First-principles data

## Rh2SiSb (space group No. 26)
DFT-r2SCAN results
states at the Fermi level per eV per atom of its element (Rh 4d): 0.16
states at the Fermi level per eV per atom of its element (Si 3p): 0.12
states at the Fermi level per eV per atom of its element (Sb 5s): 0.020
states at the Fermi level per eV per atom of its element (Sb 5p): 0.10

## RbSbBrF3 (space group No. 2)
DFT-r2SCAN results
electron Frohlich coupling: 5.39
electron polaron binding: 142 meV
mean longitudinal polar phonon: 24 meV

## Ag2HgSnSe4 (space group Pmn21)
DFT-r2SCAN results
volume: 28.2 Å³/atom
expt.: volume = 27.13 Å³/atom (diffraction)

## MgGa2Te2Se2 (space group No. 1)
r2SCAN+rVV10 results
elastic constant (C24): -6.8 GPa
elastic constant (C25): 2.0 GPa
elastic constant (C26): 1.2 GPa
elastic constant (C34): -5.7 GPa
elastic constant (C35): 0.0 GPa
elastic constant (C36): -0.3 GPa

## amorphous B51N35C14 at 2.341 g/cm³
r2SCAN+rVV10 results
remark: a learned potential made the glass; this method failed its lab check; its conductivities tend to be low
Allen-Feldman thermal conductivity (100 K): 0.430 W/(m K)
Allen-Feldman thermal conductivity (150 K): 0.769 W/(m K)
Allen-Feldman thermal conductivity (200 K): 1.11 W/(m K)
Allen-Feldman thermal conductivity (250 K): 1.42 W/(m K)
Allen-Feldman thermal conductivity (400 K): 2.07 W/(m K)
Allen-Feldman thermal conductivity (500 K): 2.34 W/(m K)

## LaAuGaAl2, (100)-cut slab, ~9 Å slab cut parallel to the {100} planes of the tetragonal parent structure
DFT-HSE06 results
calculated band gap: 0.00 eV

## GeSi5 (space group P2/c), (001) surface, 16.4 Å film, hydrogen-capped
sX-LDA results
remark: doubtful: the cell's symmetry or starting geometry may have kept it from a lower structure
surface electron affinity: 4.04 eV

## C6H3ClN3S2Se2 (space group No. 19)
r2SCAN+rVV10 results
mean Bader basin volume (C): 8.2 Å³
mean Bader basin volume (H): 7.0 Å³
mean Bader basin volume (N): 13.9 Å³
mean Bader basin volume (Se): 26.5 Å³
mean Bader basin volume (S): 21.9 Å³
mean Bader basin volume (Cl): 29.0 Å³

## Zr2TcCo (space group No. 225)
DFT-r2SCAN results
density: 8.25 g/cm³
energy above competing phases: -12 meV/atom
cohesive energy: 5.98 eV/atom
states at Fermi level: 0.43 per eV per atom

## NiAuO2 (space group No. 166)
r2SCAN+U results
interband ε2 (0.5 eV): 12
interband ε2 (0.75 eV): 5.7
interband ε2 (1 eV): 9.6
interband ε2 (1.25 eV): 3.6
interband ε2 (1.5 eV): 2.1
interband ε2 (2 eV): 1.9

## Sr2InGa4Al3 (space group No. 115)
DFT-r2SCAN results
absorption of a small sphere in water (400 to 700 nm): 9.4 μm²/μm³
absorption of a small sphere in water (700 to 1350 nm): 4.8 μm²/μm³

## tetragonal HgCdTe2(100) [zincblende (110)] covered by cubic ZnSe(110)
r2SCAN+rVV10 results
work of separation: 0.16 J/m²
shortest distance across: 2.73 Å
interface dipole: 0.28 eV

## WTe3 (space group No. 14)
r2SCAN+rVV10 results
states at the Fermi level: 0.26 per eV per atom

## CaGa2As2 (space group No. 10)
DFT-r2SCAN results
r2SCAN gap without the coupling: 0.80 eV

## Si2Te3S (space group Cm), holes
r2SCAN + SOC results
remark: The undoped crystal's own electrons and holes change the coefficient by 10 μV/K or more up to 10¹⁹ per cm³ at 900 K, and the second set's often at heavier doping and lower temperature too. Those values hang on the gap, and on giving electrons and holes the same relaxation time. r2SCAN usually makes a gap too narrow. HSE06 gives these bands a gap of 1.38 eV
Seebeck coefficient at 300 K (doping 1e+18 per cm³): 607 μV/K
Seebeck coefficient at 300 K (doping 1e+19 per cm³): 410 μV/K
Seebeck coefficient at 300 K (doping 1e+20 per cm³): 225 μV/K
Seebeck coefficient at 300 K (doping 1e+21 per cm³): 78 μV/K

## Sr2PtNi3 (space group No. 166)
MACE-MPA-0 (machine-learned potential) results
bulk modulus: 87 GPa

## SrCaIn4O8 (space group R3m)
DFT-r2SCAN results
field gradient Vzz (Sr): -1.78 ×10²¹ V/m²
field gradient's asymmetry (Sr): 0.00
quadrupole coupling size (Sr): 13.2 MHz
highest NQR line (Sr): 2.19 MHz
field gradient Vzz (Ca): -2.59 ×10²¹ V/m²
field gradient's asymmetry (Ca): 0.00

## La2PdZn3 (space group No. 69)
DFT-r2SCAN results
unscreened plasma energy of free electrons: 3.76 eV
least unscreened plasma energy over polarisations: 3.29 eV
lowest plasmon: 11.95 eV
plasmonic quality −ε1/ε2 at 633 nm: 1.0
sunlight absorbed by an opaque piece: 32 %
daylight through a 10 nm film: 39 %

## CaGaSn (space group No. 156)
DFT-r2SCAN results
plasma frequency: 3.90 eV
rms Fermi velocity: 6.67 ×10⁵ m/s
resistivity times mean free path: 22.5 ×10⁻¹⁶ Ω m²
lowest plasma frequency: 3.65 eV
highest plasma frequency: 4.36 eV
resistivity times mean free path along best axis: 17.6 ×10⁻¹⁶ Ω m²

## Mg2P2Se6 (space group No. 12)
r2SCAN+rVV10 shifted to the HSE06 gap results
refractive index at long wavelengths: 2.50
electronic permittivity: 6.27
refractive index at 589 nm: 2.66
birefringence at long wavelengths: 0.351
birefringence at 589 nm: 0.427
Abbe number: 13

## Y8CuAl2 (space group No. 12)
DFT-r2SCAN results
Curie Weiss temperature: 38 K

## NbMoSi2C4 (space group No. 156), ordered P3m1 structure with 30% unlike-atom pairs
DFT-HSE06 results
calculated band gap: 0.00 eV

## Ba3In2O6 (space group No. 139), under biaxial strain of -1% in the (110) plane
DFT-PBEsol results
volume: 16.8 Å³/atom
expt.: unstrained Ba3In2O6 (I4/mmm): volume = 17.33 Å³/atom (diffraction)

## clinopyroxene SrMnGe2O6, temperature: 600 K
r2SCAN+U results
lattice thermal conductivity (a): 2.5 W/(m K)
lattice thermal conductivity (b): 2.2 W/(m K)
lattice thermal conductivity (c): 2.8 W/(m K)